Ba₂Sc₂(B₂O₅)(BO₃)₂ (P2₁/c) was studied in HSE, where its calculated E_gap equals 6.03 eV. LiCaAs (Pnma) was studied in HSE, where its calculated E_gap equals 1.83 eV. Within r²SCAN, FeCu₃ (R3̄m) is found to have a calculated E_gap of 0.00 eV. C₇H₁₆NPSi (P2₁/m) was studied in HSE, where its calculated E_gap equals 3.77 eV. Within r2SCAN+rVV10, C₄H₆N₂O (C2/c) is found to have a calculated E_gap of 4.83 eV. NaSrNpBr₆ (P3̄1c) was studied in HSE, where its calculated E_gap equals 3.75 eV. Ir₇Sn (Fm3̄m) was studied in r²SCAN, where its calculated E_gap equals 0.00 eV. ZrFeRhGa (F4̄3m) (+1.5% biaxial strain in the (001) plane, other dimensions held) was studied in LDA (VWN), where its calculated E_gap equals 0.00 eV. TiWO₅ (Amm2) (no spin) was studied in HSE, where its calculated E_gap equals 0.75 eV. Within r²SCAN, ScNbO₄ (I4₁/a) is found to have a calculated E_gap of 3.82 eV. In experiments on ScNbO4 (monoclinic wolframite-type, P2/c), the band gap is 4.8 eV (powder, UV-vis diffuse reflectance). BaPd₂Sn₂ (C2/m) (+0.8% uniaxial strain along [100]) was studied in HSE, where its calculated E_gap equals 0.00 eV. Within r²SCAN, Ac₆OsO₁₂ (R3̄) is found to have a calculated E_gap of 0.35 eV. ScTe₄ (P4/mcc) was studied in HSE, where its calculated E_gap equals 0.00 eV. Li₁₂As₂BiP (Imm2) (-2.4% uniaxial strain along [010]) was studied in HSE, where its calculated E_gap equals 0.89 eV. ZrI₂ (P6₃/mmc) was studied in r2SCAN+rVV10, where its calculated E_gap equals 0.56 eV. Experiment gives ZrI2 (α (β-MoTe2 type), P21/m) a band gap of 0.1 eV (approximate, electrical). Within PBEsol+DMFT, Ni₂AgGa₂ (P3̄m1) (on the lattice of Pt2AgGa2) is found to have a calculated E_gap of 0.00 eV.